We ran r²SCAN on GaOF (P4_12_12) and found that its ΔH_f is -2.44 eV per atom.
When TiVMoCo (P4mm) is calculated with HSE (remark: doubtful: it includes the strain energy of another functional's geometry), the ΔH_f is -0.02 eV per atom.
We ran r²SCAN on Lu2NiSn6 (Cmmm) and found that its ΔH_f is -0.39 eV per atom.
Experimentally, NbNi3 (Pmmn) has a formation enthalpy of -130 kJ/mol (by calorimetry). We ran B3LYP on delta-NbNi3 and found that its ΔH_f is -0.29 eV per atom.
When AgHgF4 (I4/mcm) is calculated with r²SCAN, the ΔH_f is -1.48 eV per atom.
When K3SbSe3S (R3c) is calculated with r2SCAN+rVV10, the ΔH_f is -1.04 eV per atom.
When Ca2Zn7Ga (P-4m2) is calculated with PET-OMat-S (machine-learned potential), the ΔH_f is -0.26 eV per atom.
We ran r2SCAN+rVV10 on V2O3(OH)2 (C2/m) and found that its ΔH_f is -2.09 eV per atom.
We ran GGA-PBEsol on ordered CaZnGe0.5Sn0.5 (P-6m2) and found that its ΔH_f is -0.51 eV per atom.
When Ca2ZnAsN (P21/m) is calculated with r²SCAN, the ΔH_f is -1.05 eV per atom.
When B2 VRu (Pm-3m) is calculated with RPA@PBEsol (remark: doubtful: it includes the strain energy of another functional's geometry), the ΔH_f is -0.29 eV per atom.
When Rb3Mn2F7 (I4/mmm) is calculated with r2SCAN+U, the ΔH_f is -3.02 eV per atom.
When Ca2MnAs2 (Cmc21) is calculated with r²SCAN, the ΔH_f is -1.17 eV per atom.
We ran r²SCAN on La3Rh2Ag2Ge4 (Immm) and found that its ΔH_f is -0.80 eV per atom.
In the lab, LuCu5 (F-43m) shows a formation enthalpy of -112.8 kJ/mol, or -0.1948 eV/atom (powder, direct synthesis calorimetry). When AuBe5-type LuCu5 is calculated with r2SCAN-L, the ΔH_f is -0.18 eV per atom.
When MoRh7 (Fm-3m) is calculated with r²SCAN, the ΔH_f is -0.09 eV per atom.
When In2GaAl3As4Sb2 (Cm) is calculated with r²SCAN, the ΔH_f is -0.36 eV per atom.
We ran r2SCAN+rVV10 on Sb17S27 (P1) and found that its ΔH_f is -0.24 eV per atom.
We ran DFT-LDA on RbNa5As2 (P3m1) and found that its ΔH_f is -0.40 eV per atom.
When Mn4Fe4F25 (P1) is calculated with r2SCAN+U, the ΔH_f is -2.59 eV per atom.
When NaInSeTe (R3m) is calculated with vdW-DF-C09, the ΔH_f is -0.61 eV per atom.
When BaGa2 (I4_1/amd) is calculated with GGA-PBEsol, the ΔH_f is -0.42 eV per atom.
We ran r²SCAN on EuOs4B4 (P4_2/n) and found that its ΔH_f is -0.36 eV per atom.
When LaCoSn3 (Cmmm) is calculated with r²SCAN, the ΔH_f is -0.43 eV per atom.